DFT results

Calculations on Fe4CoSn2 [R-3m] (at 3 GPa) with PBEsol+DMFT yield a maximum long-time d-shell magnetic moment in the paramagnetic phase of 2.218 Bohr magnetons and a maximum instantaneous local moment of a d shell of 2.532 Bohr magnetons. With r2SCAN with spin–orbit coupling, we obtain for Sr2CaP4 [Fdd2] (remark: The undoped crystal's own electrons and holes change the coefficient by 10 μV/K or more up to 10¹⁸ per cm³ at 900 K, and the second set's often at heavier doping and lower temperature too. Those values hang on the gap, and on giving electrons and holes the same relaxation time. r2SCAN usually makes a gap too narrow. HSE06 gives these bands a gap of 1.50 eV) an undoped Seebeck coefficient α at 600 K (scattering rate ∝ DOS) of -843 μV/K and an undoped Seebeck coefficient α at 900 K (scattering rate ∝ DOS) of -555 μV/K. Calculations on Cl(O) in CaSc2O4 (calcium scandate) [No. 227] with r2SCAN with HSE06 band edges (remark: further charges may be stable) yield a number of unpaired electrons (q = +1) of 0.00 and a number of unpaired electrons (q = 0) of 1. Calculations on BaZrPb2O6 [No. 99] with HSE06 yield a volume per atom of 15.0 Å³/atom. Calculations on LaScHfO5 [Pnma] with r2SCAN yield a calculated band-gap energy of 4.42 eV. With r2SCAN+rVV10, we obtain for NH4InI4 [No. 88] a 5p-projected electron count per In site in the occupied bands of 1.6, a centre of gravity of the occupied In 5p states with respect to the top of the valence band of -4.71 eV, a 5p-projected electron count per I site in the occupied bands of 5.3 and a centre of gravity of the occupied I 5p states with respect to the top of the valence band of -1.20 eV. In the lab, Zn3WN4 (Pmn21) shows a band gap of 4.0 eV (powder, diffuse reflectance). Calculations on Zn3WN4 [No. 121] with GW (G₀W₀@r2SCAN) yield a calculated E_g^dir of 3.56 eV, a quasi-particle pole strength at the valence band top of 0.77, a quasiparticle weight at the conduction band minimum of 0.79, a calculated band gap in the presence of spin-orbit coupling of 3.39 eV and a calculated smallest direct gap including spin–orbit coupling (SOC) of 3.49 eV. Calculations on amorphous Fe–Ta–B (72 at.% Fe, 8 at.% Ta and 20 at.% B) with r2SCAN (remark: a learned potential made the glass) yield a mass per unit volume of 8.57 g/cc.